Computed values

1. sillenite-type bismuth silicon oxide, at 300 K: r2SCAN meta-GGA phonon frequency at 50% of cumulative κ_lat (grain size 100 nm) 28 cm⁻¹, phonon frequency at 90% of cumulative κ_lat (grain size 100 nm) 333 cm⁻¹
2. Mo0.25W0.75Te2 on ZrS2: HSE06 with r²SCAN's spin-orbit shift (remark: unreliable, as it has next to no gap) calculated energy gap of ZrS2 1.981 eV, calculated energy gap of Mo0.25W0.75Te2 1.223 eV
3. orthorhombic lithium orthoniobate (Li3NbO4) in Imm2: BLYP (remark: doubtful) harmonic mean of the directional hole effective masses 3.225 mₑ
4. trigonal CrRbTe2O8 in P-3: DFT (PBEsol) heat of formation -1.24 eV atom⁻¹
5. hexagonal platinum silicide (PtSi) in P63/mmc: r2SCAN meta-GGA bulk modulus K 198 GPa
6. K2AgBi in Cmcm: r²SCAN+rVV10 C11 38.3 GPa, C12 8.9 GPa, C13 6.1 GPa, C22 35.4 GPa, C23 18.6 GPa, C33 31.9 GPa
7. orthorhombic calcium diselenite (CaSe2O5) in Pbca, Y_Ca: r²SCAN with HSE06 band edges number of unpaired electrons in the +1 charge state 0.00, number of unpaired electrons in the 0 charge state 1, number of unpaired electrons in the -3 charge state 0.00
8. trigonal potassium aluminum molybdate (KAlMo2O8) in P-3m1: r2SCAN meta-GGA ε∞ 2.96, ε_ionic 3.66, refractive index (RI) 1.72, refractive index anisotropy (Δn) 0.038, electronic zero-frequency reflectivity R(0) 0.070, clamped-ion polarisability 17.7 Å³ per formula unit
9. monoclinic GaCoLa in P21/c: r2SCAN meta-GGA Bader partial charge averaged over La sites 1.21 e, Bader partial charge averaged over Co sites -0.82 e, Bader partial charge averaged over Ga sites -0.39 e
10. trigonal GST(0001) grown on β-TeO3(01-12): r²SCAN+rVV10 W_sep 1.12 J/m2, minimum atom–atom distance between film and substrate 1.96 angstrom, dipole-induced potential shift at the interface -4.13 eV
11. Ti2CrCo in P4/mmm: r2SCAN meta-GGA heat of formation -0.17 eV atom⁻¹
12. Zn2Al2S5 in P21: r2SCAN meta-GGA (remark: signs depend on the cell's orientation) linear EO (Pockels) coefficient r22 1.29 pm/V, linear EO (Pockels) coefficient r32 -0.94 pm/V, linear EO (Pockels) coefficient r12 -0.85 pm/V, linear EO (Pockels) coefficient r43 -0.84 pm/V, linear EO (Pockels) coefficient r61 -0.75 pm/V, linear EO (Pockels) coefficient r41 0.03 pm/V
13. cubic PbPd3 in Pm-3m: r2SCAN meta-GGA ε2^inter(3 eV) 12, ε2^inter(5 eV) 6.5
14. monazite-type bismuth phosphate in P21/c, negative charge carriers (e⁻): HSE06 + SOC absolute Seebeck coefficient S(T = 600 K) at doping level N = 1e+18 cm⁻³ -686 μV K⁻¹, absolute Seebeck coefficient S(T = 600 K) at doping level N = 1e+19 cm⁻³ -488 μV K⁻¹, absolute Seebeck coefficient S(T = 600 K) at doping level N = 1e+20 cm⁻³ -293 μV K⁻¹, absolute Seebeck coefficient S(T = 600 K) at doping level N = 1e+21 cm⁻³ -119 μV K⁻¹
15. CsAu(IO3)4 in C2: r2SCAN meta-GGA calculated smallest valence-to-conduction band separation at the same k-point 2.67 eV, calculated fundamental gap including spin–orbit effects 2.60 eV; vs observed: band gap 2.6 eV
16. Y2Ir4ZnGa3 in P-4m2: r2SCAN meta-GGA DOS at EF with SOC 0.42 per eV per atom
17. triclinic Mo5O12F3 in P1: HSE06 hybrid DFT calculated bandgap 0.24 eV
18. Be2Si2As3P in C2, Be on Si's site: r²SCAN with HSE06 band edges (remark: further charges may be stable) transition level ε(0/-1) measured from the VBM 0.05 eV, transition level ε(0/-1) measured down from the CBM 1.56 eV, transition level ε(-1/-2) measured from the VBM 0.19 eV, transition level ε(-1/-2) measured down from the CBM 1.41 eV
19. monoclinic MgPbAg2F6 in P21/c: r2SCAN meta-GGA volume per atom 14.5 Å3/atom
20. Ru3Pd/a-ZrO2 stack: r2SCAN meta-GGA (remark: a learned potential made the glass) work function of the separated electrode 4.545 eV, work of separation W_sep without relaxation 1.558 J/m2
21. orthorhombic Ni4Hf3P4 in Immm: r2SCAN meta-GGA plasma frequency ωp 2.58 eV, root-mean-square Fermi velocity 3.32 ×10⁵ m/s, electrical resistivity times electron MFP 26.5 ×10⁻¹⁶ Ω m², plasma frequency along the direction where it is lowest 2.16 eV, largest principal value of ωp 2.97 eV, ρ × λ (best axis) 20.2 ×10⁻¹⁶ Ω m²
22. triclinic C9H18Cu2N7 in P-1: r²SCAN+rVV10 net magnetic moment μ 0.03 μ_B/atom
23. (100) cubic Hg3MgSe4 surface in P-43m: r2SCAN meta-GGA surface energy γ 0.16 J/m2
24. monoclinic GaCu5 in C2/m: r2SCAN meta-GGA mean Cu Bader volume 11.8 Å³, mean Ga Bader volume 12.6 Å³
25. BaMg2GaAlN4 in P2/m: an estimate of Ce³⁺'s light (PBEsol ΔSCF and a learned potential's force constants, scaled to measurement) estimated Ce³⁺ 5d–4f photoluminescence (PL) energy 2.32 eV
26. orthorhombic GaIn14Zn in Cmmm: r2SCAN meta-GGA ρλ along the worst axis 9.91 ×10⁻¹⁶ Ω m²
27. tetragonal cobalt tantalate (CoTa2O6) in P42/mnm: HSE06, on the structure from r²SCAN+U, of the electrons alone, at long wavelengths refractive index anisotropy (Δn) 0.080, refractive index (RI) 2.193
28. cubic Mn4MoW in F-43m: r2SCAN meta-GGA mean W Bader volume 18.0 Å³, mean Mo Bader volume 16.2 Å³, mean Mn Bader volume 11.8 Å³
29. tetragonal Zn2PdHf3 in P4mm: r2SCAN meta-GGA average interband ε₂ between 800 and 2500 nm 30
30. rhombohedral Y6TeO12 in R-3, Sb_Te: DD-RSH-CAM (remark: further charges may be stable) transition level ε(0/-1) measured from the VBM 1.65 eV, transition level ε(0/-1) measured down from the CBM 4.62 eV
31. amorphous Si4N2O5, N_O: HSE06 hybrid DFT (remark: this method failed its lab check in oxides; a learned potential made the glass; HSE06 spreads holes too much in silica; often metastable) standard deviation over sites of the +1/0 transition level above the valence band edge 0.84 eV
32. tetragonal CoU6 in I4/mcm: r2SCAN meta-GGA DOS at EF with SOC 1.80 per eV per atom